Calculated properties

Calculations on MgNiPd₄Ga₂ in P4/mmm, tetragonal with DFT-r2SCAN yield a ρλ along the worst axis of 25.8 ×10⁻¹⁶ Ω m². Calculations on holes in zinc blende HgSe in F4̄3m, cubic with HSE06 + spin-orbit coupling yield a maximum power factor per unit relaxation time (PF/τ) at room temperature of 6.5 ×10¹⁰ W/(m K² s), a maximum power factor per unit relaxation time (PF/τ) at 600 K of 24 ×10¹⁰ W/(m K² s) and a maximum power factor per unit relaxation time (PF/τ) at 900 K of 49 ×10¹⁰ W/(m K² s). Calculations on H in an interstitial position neighboring a Ti atom occupying a Hf lattice site in HfSiO₄ in I4₁/amd, tetragonal with DFT-r2SCAN yield a (+1/0) donor level above the valence band of 2.95 eV, a (0/−2) transition level above the valence band of 4.35 eV and a (−2/−3) triple acceptor level above the valence band of 5.75 eV. Calculations on Ir(111)/Ta₂C(011̄2) with r2SCAN+rVV10 (remark: this method failed its lab check) yield an interface separation energy of 4.74 J m⁻², a work of adhesion (lesser of the work of separation and twice the metal surface energy) of 4.74 J m⁻² and a Young's contact angle of 51 °. With DFT-r2SCAN, we obtain for Ba₂PtSn₆ in P3̄m1, trigonal a mean atomic volume of 29.2 A^3/atom. Calculations on Y₂Hf₂O₅S₂ in I4/mmm, tetragonal with DFT-r2SCAN yield a K_0 of 142 GPa. With DFT-r2SCAN, we obtain for Ag6Al in I4/mmm (remark: metallic, and in good metals electrons carry most of the heat) a Pugh's ratio B/G of 3.45, a v_l of 3.93 km/s, a transverse elastic wave velocity v_t of 1.80 km/s, a Debye-averaged speed of sound of 2.03 km/s, a Debye characteristic temperature of 235 K and a minimum phonon thermal conductivity of 0.63 W/m·K. With r2SCAN+U, we obtain for Mn₂FeTaO₆ in R3, rhombohedral a band-gap shift per unit pressure of -0.2 meV/GPa, a calculated bandgap volume deformation potential α_V of 0.04 eV, a calculated dE_g^dir/d ln V of 0.16 eV, a normalized volume derivative of the magnetic moment, (V/M)(dM/dV) of 0.09 and a modulus of hydrostatic compression of 180 GPa. With DFT-r2SCAN, we obtain for MgZr(SO₄)₃ in R3c, rhombohedral (remark: signs depend on the cell's orientation) a frequency-doubling coefficient d33 of -1.32 pm/V, a frequency-doubling coefficient d22 of 0.90 pm/V and a frequency-doubling coefficient d31 of 0.76 pm/V. With DFT-r2SCAN, we obtain for ZrAu₆In in C2/m, monoclinic a ħω_p of 3.82 eV, a root mean square (RMS) electron velocity on the Fermi surface of 6.69 ×10⁵ m/s, a product of resistivity and mean free path of 24.3 ×10⁻¹⁶ Ω m², a minimum plasma energy ħω_p of 2.94 eV, a largest intraband plasma frequency of 4.48 eV and a ρλ product along the best axis of 17.9 ×10⁻¹⁶ Ω m². Calculations on ordered AlP₀.₇₅As₀.₂₅ in P4̄m2, tetragonal (uniaxial [100] strain of -0.8%) with revTPSS yield a mean atomic volume of 21.1 A^3/atom. Calculations on Ra₂PtScO₆ in Fm3̄m, cubic with DFT-r2SCAN yield a density of electronic states at ε_F of 0.50 per eV per atom. With DFT (LDA), we obtain for KBa₂O₆Br in Fm3̄m, cubic (remark: without LO-TO splitting) a highest phonon wavenumber at q = 0 (without LO–TO splitting) of 679 cm-1. With r2SCAN+rVV10, we obtain for MnP₂S₈ in P1̄, triclinic a single-crystal elastic constant C24 of 12.7 GPa, a single-crystal elastic constant C25 of 1.5 GPa, a single-crystal elastic constant C26 of 4.1 GPa, a single-crystal elastic constant C34 of 18.2 GPa, a single-crystal elastic constant C35 of 3.4 GPa and a single-crystal elastic constant C36 of -4.3 GPa. Calculations on CaGe₂S₄ in Pnma, orthorhombic with r2SCAN shifted to the HSE06 gap yield a calculated onset energy in excess of the band gap E_g of 0.36 eV, an E_onset (direct absorption, α = 10/μm) of 2.94 eV, a linear absorption coefficient (direct transitions, 589 nm) of 0.00 per μm and an ideal solar cell efficiency for a 0.5 μm thick absorber with direct absorption only of 9.6 %. Calculations on Y₃Pd₂Zn in P4/mmm, tetragonal with PET-OMat-S (machine-learned potential) yield a lowest zone-center optical phonon frequency (negative if imaginary) of 60.55 cm-1. Calculations on Ba6Ga2O in P21/c with DFT-r2SCAN yield a single-crystal elastic constant C46 of -0.1 GPa. Calculations on SrMg₂FeH₈ in P3̄m1, trigonal with GW (G0W0@r2SCAN) yield a quasiparticle weight at the valence band maximum of 0.70 and a Z_CBM of 0.77. Calculations on BaSrBiBr in R-3m with DFT-r2SCAN yield a CBM effective mass of 0.23 mₑ. With TASK, we obtain for K₅AuBi₂ in R3̄m, rhombohedral (remark: doubtful) a hole effective mass (harmonic mean over directions) of 1.106 mₑ. Calculations on Ba₄Hg in I4/m, tetragonal with DFT-r2SCAN yield a formation energy of -0.25 eV/atom. Calculations on Ag₃TeSe₃Cl in R3m, rhombohedral with r2SCAN+rVV10 yield a V_zz at the Cl nucleus of -6.38 ×10²¹ V/m², an asymmetry parameter η of the Cl EFG tensor of 0.00, a magnitude of C_Q(Cl) of 12.6 MHz and a highest NQR transition frequency for Cl of 6.30 MHz. Calculations on Lu₅Pd₄Zr₁₀N₂₀(021) in C2/m, monoclinic with DFT-r2SCAN yield a specific surface energy of 1.80 J m⁻². Calculations on In vacancy in LiInSe2 in Pna21 with r2SCAN+rVV10 with HSE06 band edges (remark: further charges may be stable) yield a (−2/−3) triple acceptor level above the valence band of 2.33 eV and a (−2/−3) triple acceptor level below the conduction band of 0.32 eV. With DFT-r2SCAN, we obtain for Ni₅Pt₄Cu in C2/m, monoclinic a mean atomic volume of 12.8 A^3/atom. Calculations on KVP₂S₇ in C2, monoclinic with DFT-r2SCAN yield a V_zz at the K nucleus of 1.04 ×10²¹ V/m², an asymmetry parameter η of the K EFG tensor of 0.79, a magnitude of C_Q(K) of 1.52 MHz, a highest NQR transition frequency for K of 0.836 MHz, a V_zz at the V nucleus of -7.77 ×10²¹ V/m² and an asymmetry parameter η of the V EFG tensor of 0.20. With r2SCAN+rVV10, we obtain for CaZrSb2 in R3m a mean atoms-in-molecules (AIM) basin volume for Ca of 15.3 Å³, a mean atoms-in-molecules (AIM) basin volume for Zr of 16.3 Å³ and a mean atoms-in-molecules (AIM) basin volume for Sb of 40.9 Å³. With r2SCAN with HSE06 band edges, we obtain for a vanadium-site vacancy in YVO₄ in I4₁/amd, tetragonal (remark: further charges may be stable) an E_ZPL (electron capture, initial charge +2) of 2.73 eV, a structural relaxation energy after a defect of charge +2 captures an electron of 1.39 eV, an emission peak energy for radiative electron capture in charge state +2 of 1.35 eV and an emission linewidth at room temperature for electron capture by the +2 charge state of 0.78 eV. Calculations on pyrochlore Y₂Ti₂O₇ with rVV10 (remark: without LO-TO splitting) yield a highest phonon wavenumber at q = 0 (without LO–TO splitting) of 749 cm-1. With DFT-r2SCAN, we obtain for CuZn₂IrO₆ in P2₁/c, monoclinic a CBM effective mass of 3.80 mₑ. With r2SCAN with HSE06 band edges, we obtain for a Ni₃B/Si(100) stack (remark: this method failed its lab check) an electron injection barrier of 0.53 eV and a hole injection barrier of 0.58 eV. With r2SCAN0, we obtain for Ba₂YCu₃O₇ in Pmmm, orthorhombic a formation energy of -2.07 eV/atom. In the lab, it shows a formation enthalpy of -2660 kJ/mol (solution calorimetry).